chromium oxide (Cr₅O₈) in P1̄ | r2SCAN | μ0M 0.00 T | energy advantage of parallel spin alignment over the best alternative arrangement -23.8 meV per magnetic atom
spinel Hf₃N₄ | r2SCAN | total magnetic moment per atom 0.00 μB per atom
yttrium thorium hafnium nitride (YThHf₂N₅) in Cm | PBEsol | atomic volume 14.7 Å3/atom
Pb₂SeTe in R3̄m, +1% equibiaxial strain in (0001) | GFN1-xTB (tight binding) | lowest zone-centre optic mode frequency (negative when imaginary) -54.05 cm^-1
Li-Ag-In compound Li₂AgIn in F4̄3m | LDA | DOS near EF (about ±0.2 eV) 0.309 states/eV per atom | Fermi-surface average of vF 10.58 10⁵ m/s
Cr₂IBrCl₂ in Pm | r²SCAN+rVV10 | total magnetic moment per atom 0.00 μB per atom
antifluorite Na₂Se | PBE (remark: doubtful) | directionally averaged hole effective mass (harmonic mean) 0.766 m_e
body-centered cubic Sr | PET-OMAD-S (machine-learned potential) | atomic volume 51.1 Å3/atom; vs measured: Sr (Fm-3m): volume = 56.32 Å³/atom (diffraction)
NaClF₂ in P3₁21 | r2SCAN | atomic volume 16.1 Å3/atom
TlZnMoO4(OH) in P21 | r²SCAN+rVV10 | energy above the lowest-energy combination of other phases 41 meV atom⁻¹
thallium titanium fluoride (Tl₂TiF₆) in Fm3̄m | r²SCAN+rVV10 | heat of formation -2.99 eV per atom
La-Pd-Pt-Bi compound La₂PdPtBi₂ in P3m1 | HSE06 | theoretical electronic band gap 0.00 eV
cesium magnesium iodide (CsMgI₃) in Pm3̄m | r²SCAN+rVV10 | atomic volume 39.3 Å3/atom
potassium palladium bromide (K₂PdBr₄) in P4/mmm, uniaxially strained by +1% along [001] | SCAN (remark: doubtful) | directionally averaged hole effective mass (harmonic mean) 3.432 m_e
calcium thulium sulfide (CaTm₂S₄) in Pnma | r2SCAN | maximum directional lattice thermal conductivity at 300 K from the Boltzmann transport equation with r2SCAN 5.30 W m-1 K-1 | phonon mean free path at which the normalized cumulative κL reaches 0.5 (BTE with r2SCAN, T = 300 K) 46.9 nm | κL (avg., isotopically pure, 300 K, r2SCAN-BTE) 3.65 W m-1 K-1 | four-phonon (4ph) share of scattering among the phonons responsible for heat transport at 300 K from the Peierls–Boltzmann equation in r2SCAN 4 %
RbBr₂F in P6₃/mmc | DD-r²SCANH with spin-orbit coupling | theoretical electronic band gap 4.76 eV
NaPF₆ in P1 | r²SCAN+rVV10 | energy above the lowest-energy combination of other phases 28 meV atom⁻¹
Sr(ClO₂)₂ in Amm2 | r2SCAN (remark: without LO-TO splitting) | highest Γ-point phonon frequency 862 cm^-1
BaSi in Cmcm | LDA | DOS near EF (about ±0.2 eV) 0.363 states/eV per atom | Fermi-surface average of vF 3.580 10⁵ m/s
sodium silver oxide (NaAgO₂) in Cmcm | HSE06 | theoretical smallest direct gap 2.57 eV
Li-Ag-Bi compound Li₂AgBi in F4̄3m | HSE06 | total magnetic moment per atom 0.00 μB per atom
Rb3InV2O8 in P-3m1 | HSE06 | theoretical electronic band gap 5.07 eV
full-Heusler LiIrGa₂ | LAK (remark: doubtful: it includes the strain energy of another functional's geometry) | heat of formation -0.56 eV per atom
GeSi4 in R3m, neutral Si interstitial, 40-atom cell, Si-rich | LDA (remark: doubtful: it includes the strain energy of another functional's geometry) | defect formation energy 3.12 eV